DFT results

TaMn (Pm-3m, No. 221) by r2SCAN (remark: metallic, and in good metals electrons carry most of the heat) → bulk over shear modulus 1.96, longitudinal sound speed 5.55 km/s, transverse sound speed 3.05 km/s, mean sound speed 3.40 km/s, Debye temperature 419 K, minimum lattice thermal conductivity 1.1 W/(m K)
AgCu2PS4 (Pmn21, No. 31), point defect Cu_{i}, defect formation energy minimized over growth conditions by r2SCAN with HSE06 band edges (remark: further charges may be stable) → formation energy with Fermi level at valence band top (charge +1) 0.52 eV, formation energy with Fermi level at valence band top (charge -1) 3.90 eV
1T-SnSe2 (P-3m1) by HSE06 → calculated band gap 1.45 eV [experiment: band gap 1.2 eV (300 K, optical absorption)]
Ag24(CO4)(AsO4)6(SO4) (R3, No. 146) by HSE06 → energy of formation -0.66 eV per atom
ordered LaIn0.75Ga0.25 (R-3m, No. 166) by HSE06 → volume 29.9 Å³ per atom
ordered Ga0.5Al1.5O3 (R3, No. 146), temperature: 300, grain: 20 by r2SCAN → lattice thermal conductivity along c at 300 K by the Boltzmann equation in r2SCAN 19.60 W/(m K)
SiS2, sheet, two layers, parallel, S over S by PBEsol+D3(BJ) → binding energy of the two layers 0.348 J/m²
CaZr4N6 (Cmcm, No. 63) by r2SCAN → energy above hull 0.0 meV/atom, cohesive energy 6.67 eV/atom, density 5.67 g/cm³
B2Cl3I3 (Pm), at 3 GPa by GW (G0W0@HSE06) → calculated band gap 5.03 eV
La2Ta2O7F2 (C2/m) by r2SCAN → highest phonon frequency 964 cm-1, highest longitudinal phonon frequency at gamma 964 cm-1, mean phonon frequency 319 cm-1, Debye temperature of the mean phonon frequency 612 K, widest phonon gap 16 cm-1, zero point energy 59.3 meV/atom
Th2Mn2Si2C (C2/m, No. 12) by r2SCAN → quadrupole coupling size (Mn) 37.6 MHz, highest NQR line (Mn) 11.1 MHz, field gradient Vzz (Si) 4.05 ×10²¹ V/m², field gradient's asymmetry (Si) 0.16, field gradient Vzz (C) -1.43 ×10²¹ V/m², field gradient's asymmetry (C) 0.56
AlBrI2 (Cm) by DD-r2SCANH → calculated widest gap near the Fermi level 4.582 eV, calculated gap between filled and empty levels 4.582 eV